Calculated properties

compound & space group & case & functional & remark & result & expt. \\
\hline
monoclinic Rh$_2$Sc$_3$Si$_4$ & C2/m, no. 12 & - & DFT-r2SCAN & - & plasma frequency 2.82 eV; rms Fermi velocity 3.09 ×10⁵ m/s; resistivity times mean free path 20.9 ×10⁻¹⁶ Ω m²; lowest plasma frequency 1.81 eV; highest plasma frequency 3.26 eV; resistivity times mean free path along best axis 14.5 ×10⁻¹⁶ Ω m² & - \\
ErBiSe3 & P21/m & - & DFT-r2SCAN & - & Frohlich mass (hole) 0.74 m_e; Frohlich mass (electron) 0.79 m_e & - \\
rhombohedral C$_4$MoTi$_3$ & R$\bar{3}$m, no. 166 & - & DFT-PBEsol & - & volume 10 Å³/atom & - \\
half-Heusler ThNiSn(110)/tetragonal SnO$_2$(100) interface & - & - & r2SCAN+rVV10 with HSE06 band edges & - & valence offset (film less substrate) 2.99 eV; conduction offset (film less substrate) 0.371 eV & - \\
BaCuP2O7 & P-1 & - & DFT-r2SCAN & - & elastic constant (C24) 4.1 GPa; elastic constant (C25) 7.0 GPa; elastic constant (C26) -2.1 GPa; elastic constant (C34) -4.5 GPa; elastic constant (C35) -2.0 GPa; elastic constant (C36) 3.4 GPa & - \\
trigonal Br$_{12}$Ge$_3$Sc$_2$ & P31m, no. 157 & no spin & r2SCAN+rVV10 & - & density 4.14 g/cm³; cohesive energy 3.46 eV/atom & - \\
orthorhombic AgIn$_5$Ti$_6$ & Cmmm, no. 65 & - & DFT-r2SCAN & - & volume 19 Å³/atom & - \\
CsRbTeF6 & P3 & +1% biaxial strain in the (0001) plane & r2SCAN+SOC & - & volume 19 Å³/atom & - \\
orthorhombic Se$_5$SnZn$_4$ & Imm2, no. 44 & -0.5% biaxial strain in the (001) plane & DFT-r2SCAN & - & longest distance from Zn to its first shell of neighbours 2.579 Å; strain normal to the (001) plane 0.701 % & - \\
tetragonal Ag$_2$LaO$_4$ & I4$_1$/a, no. 88 & -0.75% biaxial strain in the (001) plane & DFT-PBEsol & - & energy relative to the unstrained cell 0.944 meV/atom; mean in-plane stress, positive in tension -1.269 GPa & - \\
orthorhombic Nb$_5$Ru & Cmmm, no. 65 & +4.5% shear strain between [001] and [100] & TASK & - & density of states within about 0.2 eV of the Fermi level 0.702 states/eV per atom & - \\
orthorhombic MnPRh & Pnma, no. 62 & - & r2SCAN with spin–orbit coupling & - & spin magnetisation 0.96 T & MnPRh (P-62m): saturation moment per atom = 1.067 μB (single crystal, 2 K, SQUID magnetometry) \\
monoclinic AgAu$_3$Cu & C2/m, no. 12 & - & DFT-r2SCAN & - & theoretical band gap 0.0 eV & - \\
C9H12BIO5 & P-1 & - & r2SCAN+rVV10 & - & bulk over shear modulus 2.33; longitudinal sound speed 3.42 km/s; transverse sound speed 1.79 km/s; mean sound speed 2.00 km/s; Debye temperature 278 K; minimum lattice thermal conductivity 0.85 W/(m K) & - \\
C10H10Cl2CdN6O2 & P-1 & - & r2SCAN+D3(BJ) & - & formation energy -0.3 eV/atom & - \\
tetragonal Al$_4$GeIr(001) surface & I4$_1$/amd, no. 141 & outermost layer half a plane of IrGe, subsurface 4 Al & DFT-r2SCAN & - & outer atoms move out from slab middle (Ge) 0.22 Å; outer atoms move out from slab middle (Ir) -0.17 Å & - \\
K(110) deposited on HfO$_2$(210) (polar orthorhombic hafnia type) & - & - & r2SCAN+rVV10 & this method failed a lab check: a work of adhesion's change between two substrates & work of separation 0.800 J/m²; work of adhesion (at most twice the metal's surface energy) 0.265 J/m²; contact angle 0 degrees & - \\
Ruddlesden-Popper Ba$_2$O$_4$Ru(101) surface & - & outermost layer half a plane of O, subsurface Ba & DFT-r2SCAN & - & work function 2.1 eV & - \\
trigonal Be$_2$CdO$_4$Zn & P3m1, no. 156 & - & r2SCAN+D3(BJ)-ATM & - & lowest optical phonon at the zone centre (negative if imaginary) 34.81 cm⁻¹ & - \\
tetragonal Ir$_2$SrTi$_2$ & I4/mmm, no. 139 & - & DFT-r2SCAN & - & plasma frequency 2.80 eV; rms Fermi velocity 2.63 ×10⁵ m/s; resistivity times mean free path 19.5 ×10⁻¹⁶ Ω m²; lowest plasma frequency 2.75 eV; highest plasma frequency 2.91 eV; resistivity times mean free path along best axis 17.4 ×10⁻¹⁶ Ω m² & - \\
CsLuCdTe3 & Cmcm & at 300 K & r2SCAN+rVV10 & - & median speed (heat carriers along the worst direction) 0.71 km/s; median lifetime (heat carriers along the worst direction) 14 ps & - \\
V2Te3 & R-3c & - & DFT-HSE06 & - & theoretical band gap 0.0 eV & - \\
cubic AuRb & Pm$\bar{3}$m, no. 221 & - & DFT-HSE06 & - & electronic permittivity 5.53; refractive index 2.35; birefringence 0.000; reflectance below the gap 0.163; electronic polarisability 9.88 Å³ per formula unit & - \\
triclinic MgMoO$_4$·H$_2$O & P$\bar{1}$, no. 2 & Ce-on-Mg substitution, in the growth that favours it most & r2SCAN with HSE06 band edges & further charges may be stable & formation energy with Fermi level at valence band top (charge +2) -4.19 eV; formation energy with Fermi level at valence band top (charge +1) -1.83 eV; formation energy with Fermi level at valence band top (charge 0) 2.90 eV; formation energy with Fermi level at valence band top (charge -2) 13.90 eV & - \\